Simulation summary

Task: estimate the PBEsol result for cubic TiCuCoAl (F$\bar{4}$3m) (in the TiIrCoAl lattice).
Answer: net spin moment 0.00 μB/atom

Task: estimate the r2SCAN result for orthorhombic Co$_7$Ni$_3$ (Amm2).
Answer: net spin moment 1.51 μB/atom

Q: What does r2SCAN give for rhombohedral LiBaSnTaO$_6$ (R3)?
A: The net spin moment is 0.00 μB/atom.

Q: What does r2SCAN give for tetragonal ZrTa$_2$Zn (P4/mmm)?
A: The net spin moment is 0.00 μB/atom.

Q: What does r²SCAN+U give for rhombohedral MgV(CO$_3$)$_2$ (R$\bar{3}$)?
A: The net spin moment is 0.00 μB/atom.

Q: What does r2SCAN give for GdS2 (P21/c)?
A: The net spin moment is 0.00 μB/atom.

Q: What does r2SCAN give for FrRu(SO₄)₂ (C2/m)?
A: The net spin moment is 0.00 μB/atom.

Q: What does r2SCAN give for rhombohedral YSc$_2$Zr (R$\bar{3}$m)?
A: The net spin moment is 0.00 μB/atom.

Q: What does r²SCAN+rVV10 give for ScIn5O8 (R-3m)?
A: The net spin moment is 0.00 μB/atom.

Q: What does r2SCAN give for LiTaCo2 (Fm-3m)?
A: The net spin moment is 0.00 μB/atom.

Q: What does rVV10 give for triclinic V$_2$Pt$_2$S$_6$TeSe (P1)?
A: The net spin moment is 0.16 μB/atom.

Task: estimate the PBEsol result for tetragonal Ba$_2$Sc$_2$O$_5$ (P4/mmm).
Answer: net spin moment 0.00 μB/atom

Q: What does LDA give for Heusler Co2MnGa (Fm-3m)?
A: The net spin moment is 1.02 μB/atom.
In the lab, Co2MnGa (Fm-3m) shows a saturation moment per atom of 1.012 μB (L21 full Heusler (Cu2MnAl type), magnetometry).

Q: What does r2SCAN give for tetragonal Ti$_6$MnFe (I4/mmm)?
A: The net spin moment is 0.00 μB/atom.

Q: What does r2SCAN give for tetragonal InHfRuO$_6$ (P4$_2$nm)?
A: The net spin moment is 0.00 μB/atom.

Q: What does HSE06 give for rhombohedral MnCr$_2$GeS$_6$ (R3) (ordered, space group R3, 38% unlike pairs)?
A: The net spin moment is 1.10 μB/atom.